Calculated properties

GeLi2Mg in F-43m, No. 216 by hybrid DFT (HSE06) -> calculated lowest direct bandgap 1.88 eV, D_calc 2.80 g/cm^3, energy relative to the most stable decomposition products 9 meV/atom
B2O6Pb2Zn in R-3, No. 148 by hybrid DFT (HSE06) -> calculated lowest direct bandgap 4.36 eV
B1 aluminum nitride by hybrid DFT (HSE06) -> calculated lowest direct bandgap 7.27 eV; vs experimental value: AlN (F-43m): smallest direct gap = 5.93 eV (film, spectroscopic ellipsometry)
IrPS in Pca21 by hybrid DFT (HSE06) -> calculated lowest direct bandgap 3.33 eV
Br2K4O in C2/m, No. 12 by DFT (r2SCAN) -> calculated lowest direct bandgap 2.12 eV
magnesium azide in P-4n2, No. 118 by hybrid DFT (HSE06) -> calculated lowest direct bandgap 5.50 eV
boron nitride in P-6m2, No. 187 by hybrid DFT (HSE06) -> calculated lowest direct bandgap 5.89 eV; vs experimental value: BN (hexagonal (h-BN), P63/mmc): smallest direct gap = 6.45 eV (film, doped, 300 K, photocurrent excitation spectroscopy)
CsF5Ga2O in I4_1md, No. 109 by hybrid DFT (HSE06) -> calculated lowest direct bandgap 5.14 eV, D_calc 4.84 g/cm^3, energy relative to the most stable decomposition products 37 meV/atom
Ag2GeTe3 in Cc, No. 9 by hybrid DFT (HSE06) -> calculated lowest direct bandgap 0.48 eV
Ra2PtUO6 in I4/m by hybrid DFT (HSE06) -> calculated lowest direct bandgap 2.29 eV
Ba2HfO6Po in R-3, No. 148 by DFT (r2SCAN) -> calculated lowest direct bandgap 3.35 eV
BaF8Sc2 in Cmmm, No. 65 by hybrid DFT (HSE06) -> calculated lowest direct bandgap 8.55 eV